DFT results

PET-OMAD-S (machine-learned potential) run on Sc₂AlN₃ (space group P2/m) finished: G_Hill = 162.0 GPa, E_Hill = 387.8 GPa, Hill-averaged Poisson ratio = 0.197, longitudinal sound velocity vl (polycrystalline) = 10.02 km s⁻¹, vt (polycrystal) = 6.159 km s⁻¹, Debye characteristic temperature from elastic data = 930.1 K
r²SCAN run on La₆MgZn₅ (space group Immm) finished: Drude plasma energy ħΩ_p = 3.35 eV, RMS Fermi velocity = 3.47 ×10⁵ m/s, resistivity–mean free path product (ρλ) = 17.2 ×10⁻¹⁶ Ω m², ωp,min = 3.16 eV, largest principal value of ωp = 3.66 eV, product of resistivity and electron mean free path along the most favourable axis = 14.3 ×10⁻¹⁶ Ω m²
r2SCAN+rVV10 with HSE06 band edges run on R32 Ni3S2(10-11) on R-3m MgAl2Se4(0001) (remark: this method failed a lab check: a barrier's change between two metals on one substrate) finished: n-type Schottky barrier = 1.02 eV, p-type Schottky barrier = 0.934 eV
rev-vdW-DF2 run on B33 HfPt (space group Cmcm) finished: formation enthalpy = -1.14 eV/atom [lab value: formation enthalpy -226 kJ/mol (experimental value quoted from Gachon et al.)]